First-principles data

- Ni$_2$Pd$_4$P$_3$ (space group Amm2): r²SCAN bulk modulus 159 GPa
- K$_2$RuO$_2$F (space group P$\bar{3}$m1): PET-OMat-S (machine-learned potential) bulk modulus 79 GPa
- RbKNaSb (space group P-6m2): SevenNet-l3i5 (machine-learned potential) bulk modulus 14 GPa
- Sc$_3$SiC$_3$ (space group Cmcm): r²SCAN bulk modulus 149 GPa
- Mn$_2$ZnC (space group P6$_3$/mmc): r²SCAN bulk modulus 141 GPa
- MgCu$_2$In$_2$ (space group Pmmn): r²SCAN bulk modulus 78 GPa
- Ba2CuTeO6 (space group P-1): r²SCAN bulk modulus 94 GPa
- LuScPd4SnGe (space group P4/mmm): r²SCAN bulk modulus 134 GPa
- SrMg8Ir4 (space group I4/mmm): r²SCAN bulk modulus 92 GPa
- BiAsO$_4$ (space group I4$_1$/amd): r2SCAN+rVV10 bulk modulus 128 GPa
- CaCu$_3$Ti$_4$O$_{12}$ (space group Im$\bar{3}$): r²SCAN bulk modulus 228 GPa [experimental value: bulk modulus = 212 GPa (powder, energy-dispersive X-ray diffraction to 46 GPa at room temperature)]
- Ag$_5$(PO$_4$)Se (space group P4/nmm): r²SCAN bulk modulus 70 GPa
- Sc$_2$Te$_3$ (space group C2/c): r²SCAN bulk modulus 41 GPa
- Dy$_2$FeCo$_2$ (space group Immm): r²SCAN bulk modulus 96 GPa
- CaLaZn$_3$ (space group Cmcm): r²SCAN bulk modulus 42 GPa
- B20 RhGe (space group P213): r²SCAN bulk modulus 97 GPa
- Rb$_2$K$_2$Sr$_3$CaBi$_4$ (space group Fmm2): MACE-MPA-0+D3(BJ) (machine-learned potential) bulk modulus 18 GPa
- ScRhGaAl4 (space group P4/mmm): PET-MAD-S 1.6 (machine-learned potential) bulk modulus 94 GPa
- MnCoB (space group Pmma): r²SCAN bulk modulus 237 GPa
- Mn3(BO3)2 (space group Pnnm): r2SCAN+U bulk modulus 133 GPa
- Al$_2$AsSb (space group P$\bar{4}$m2): PET-MAD-S 1.6 (machine-learned potential) bulk modulus 58 GPa
- Zr$_3$S (space group Cmcm): r²SCAN bulk modulus 123 GPa
- La$_2$Mn$_3$ZnGe$_4$ (space group P$\bar{4}$m2): r²SCAN bulk modulus 80 GPa
- α-CdSO4: r2SCAN+rVV10 bulk modulus 80 GPa